DFT results

- NbPdTe4 (space group Cm): rev-vdW-DF2 mean density of states in a window of roughly ±0.2 eV centred on EF 0.577 states/eV per atom
- Ga5Rh2 (space group C2/c): DFT (r2SCAN) electric field gradient (EFG) Vzz at rhodium nuclei -2.92 ×10²¹ V/m², Rh quadrupolar asymmetry parameter ηQ 0.95
- As2Fe3HfTi (space group R3m), 1/1 superlattice: DFT-PBEsol volume 13.3 A^3/atom
- 2H delafossite AgAlO2, Ti_Al: r2SCAN with HSE06 band edges (remark: further charges may be stable) charge-state transition level (0/+1) referenced to the VBM 2.23 eV
- BMg3N3 (space group P4/mmm): HSE06+SOC Seebeck coefficient at zero doping and T = 900 K -237 μV/K
- delta-GeS2, Ge_i: r2SCAN+rVV10 with HSE06 band edges (remark: further charges may be stable) zero-phonon energy for hole capture at a centre of charge +1 1.92 eV, reorganisation energy λ for hole capture by a centre of charge +1 0.95 eV, mean phonon energy Eph for capture of a hole by the +1 charge state 27 meV, lower limit on the Huang–Rhys factor for hole capture by a center of charge +1 35.6, classical barrier for nonradiative hole capture in charge state +1 0.25 eV, PL peak position for radiative hole capture by the +1 charge state 0.98 eV
- OSb2Sr2Zn2 (space group P6_3/mmc): r2SCAN+SOC (remark: The undoped crystal's own electrons and holes change the coefficient by 10 μV/K or more up to 10¹⁸ per cm³ at 900 K, and the second set's often at heavier doping and lower temperature too. Those values hang on the gap, and on giving electrons and holes the same relaxation time. r2SCAN usually makes a gap too narrow. HSE06 gives these bands a gap of 0.94 eV) carrier concentration n = p in the undoped material at 600 K 2.5e+16 cm⁻³, carrier concentration n = p in the undoped material at 900 K 5.2e+17 cm⁻³
- TaV2PtN (space group P4/mmm): DFT (r2SCAN) tantalum 5d density of states at the Fermi energy per eV per tantalum atom 0.37, vanadium 3d density of states at the Fermi energy per eV per vanadium atom 0.50, platinum 5d density of states at the Fermi energy per eV per platinum atom 0.19, nitrogen 2p density of states at the Fermi energy per eV per nitrogen atom 0.054
- AlB6O18ScSr6 (space group R-3), conduction electrons: r2SCAN+SOC (remark: The electrons are so heavy that they may hop rather than move in bands, which the calculation assumes) 300 K Seebeck coefficient when doped to 1e+18 carriers per cubic centimeter -791 μV/K, 300 K Seebeck coefficient when doped to 1e+19 carriers per cubic centimeter -593 μV/K, 300 K Seebeck coefficient when doped to 1e+20 carriers per cubic centimeter -394 μV/K, 300 K Seebeck coefficient when doped to 1e+21 carriers per cubic centimeter -189 μV/K
- O6SbSr2Tm (space group P2_1/c), 300 K: DFT (r2SCAN) lattice contribution to the thermal conductivity 3.7 W m-1 K-1, kL (no isotope scattering) 3.7 W m-1 K-1, κph with boundary scattering for 100 nm grains 2.6 W m-1 K-1, lattice thermal diffusivity (D_lat) 1.5 mm²/s, volumetric specific heat at constant volume 2.43 MJ/(m³ K), heat-capacity-weighted anharmonic phonon linewidth as a percentage of frequency 2.5
- In2N5Sc3 (space group C2/m), constrained to the Y2Sc3N5 lattice: hybrid DFT (HSE06) average nearest-neighbor distance ⟨dNN⟩ 2.288 Å, avg. NN distance at the In site (6 neighbors) 2.361 Å
- Ca4CdSn2 (space group R-3m), at 6 GPa: DFT-PBEsol mean density of states in a window of roughly ±0.2 eV centred on EF 0.289 states/eV per atom
- Be2SeTe (space group I-42d), Ni_Be, growth conditions most conducive to defect formation: r2SCAN with HSE06 band edges formation energy at the VBM for charge state +1 0.69 eV, formation energy at the VBM for charge state 0 0.88 eV, formation energy at the VBM for charge state -1 2.61 eV, formation energy at the VBM for charge state -2 5.73 eV
- CdCe2Rb3S6 (space group C2/m): r2SCAN+rVV10 Cd 4d-band center vs. EF (occupied states) -8.38 eV, n(S 3p) per atom summed over filled states 4.9, S 3p-band center vs. EF (occupied states) -2.34 eV
- YAgS2 (space group Imma): DFT (r2SCAN) calculated bandgap 1.22 eV
- GaTe (space group R-3m): HSE06+SOC undoped electrical conductivity over relaxation time at 600 K 0.0051 ×10¹⁸ per Ω m s, undoped electrical conductivity over relaxation time at 900 K 0.087 ×10¹⁸ per Ω m s
- Cl8Ga2LiRb (space group R-3): r2SCAN+rVV10 volume 25.0 A^3/atom
- AlInN2 (space group Pna2_1), Al_i: r2SCAN with HSE06 band edges (remark: further charges may be stable) charge-state transition level (+2/+3) referenced to the VBM 2.34 eV, charge-state transition level (+2/+3) under the CBM 0.44 eV, charge-state transition level (+1/+2) referenced to the VBM 2.62 eV, charge-state transition level (+1/+2) under the CBM 0.15 eV, charge-state transition level (0/+1) referenced to the VBM 2.75 eV, donor ionization energy (0/+1) 0.03 eV
- VW2Se4Te2 (space group P3m1): hybrid DFT (HSE06) (remark: doubtful) calculated bandgap 0.37 eV
- Al3BiGaN3 (space group P3m1): r2SCAN+rVV10 mean density of states in a window of roughly ±0.2 eV centred on EF 0.142 states/eV per atom
- Ni8Sn2Zn (space group Immm), 119Sn Mössbauer effect: DFT (r2SCAN) Sn isomer shift δ (vs. CaSnO3 or SnO2) 1.52 mm/s, electric quadrupole splitting at the tin nucleus 0.88 mm/s, electric field gradient (EFG) Vzz at tin nuclei -10.6 ×10²¹ V/m², Sn quadrupolar asymmetry parameter ηQ 0.01
- IrLaMg4 (space group Pmma): DFT (r2SCAN) density of states at the Fermi level 0.50 per eV per atom
- AsGeS2Sc4 (space group P2/m): DFT (r2SCAN) ⟨q_Bader⟩(Sc) 1.65 e, ⟨q_Bader⟩(Ge) -1.84 e, ⟨q_Bader⟩(As) -1.75 e, ⟨q_Bader⟩(S) -1.51 e
- InGa5Bi6 (space group P3m1): DFT (r2SCAN) enthalpy of formation -0.02 eV atom⁻¹
- AgInSe5Zn3 (space group P1): DFT (r2SCAN) wavenumber of the lowest-lying optical phonon at the Brillouin zone centre (negative if imaginary) 37.01 1/cm
- C3Mo2Pr2 (space group P2_1/c): DFT (r2SCAN) praseodymium 5d density of states at the Fermi energy per eV per praseodymium atom 0.47, molybdenum 4d density of states at the Fermi energy per eV per molybdenum atom 0.57, carbon 2p density of states at the Fermi energy per eV per carbon atom 0.094
- ZrZnGa (space group F-43m): DFT-PBEsol wavenumber of the lowest-lying optical phonon at the Brillouin zone centre (negative if imaginary) 178.2 1/cm
- Ge2Ni3Sr (space group C2/m): DFT (r2SCAN) 400–700 nm absorption cross section per volume of a sphere in water in the small-particle limit 26 μm²/μm³, 700–1350 nm absorption cross section per volume of a sphere in water in the small-particle limit 6.0 μm²/μm³
- B32 InNa: DFT (r2SCAN) SC transition temperature (mu star = 0.10) 0.00 K, SC transition temperature (mu star = 0.16) 0.00 K
- C17H17ClN2O (space group P-1): r2SCAN+rVV10 enthalpy of formation -0.12 eV atom⁻¹
- defect stannite Ga2Se4Zn (space group I-42m): hybrid DFT (HSE06) calculated smallest valence-to-conduction band separation at the same k-point 2.13 eV [lab value: band gap = 2.44 eV (defective stannite, single crystal, 0 K, temperature-dependent optical absorption)]
- BBa3O3P (space group P6_3/mmc), N_O: r2SCAN with HSE06 band edges (remark: further charges may be stable) no. of unpaired electrons for defect charge 0 1, no. of unpaired electrons for defect charge -1 0.00